Computed values

When Ca2CrSbO6 (C2/m) (spins parallel) is calculated with WC, the maximum atom-resolved spin moment is 2.602 Bohr magnetons. As measured, Ca2CrSbO6 (P21/c) has an ordered moment of 2.564 μB (for Cr, 2 K, neutron powder diffraction).

We ran HSE06 on ordered KNa<sub>0.5</sub>Li<sub>1.5</sub>NiO<sub>2</sub> (C222) and found that its maximum atom-resolved spin moment is 0.915 Bohr magnetons.

When SnB2VO6 (R-3) (-0.8% uniaxial strain along [0001]) is calculated with r2SCAN, the maximum atom-resolved spin moment is 1.064 Bohr magnetons, the E(ε) − E(0) is 0.276 meV/atom and the σ (uniaxial, tension positive) is -0.701 GPa.

When Y<sub>3</sub>Ni<sub>2</sub>MnAl<sub>3</sub> (P-62m) (spins parallel) is calculated with r2SCAN, the maximum atom-resolved spin moment is 3.259 Bohr magnetons.

When AlNiF6 (R-3) is calculated with LAK, the maximum atom-resolved spin moment is 2.262 Bohr magnetons.

When Na<sub>2</sub>AuCoO<sub>4</sub> (Pm) (at 8 GPa) is calculated with HSE06, the maximum atom-resolved spin moment is 1.757 Bohr magnetons.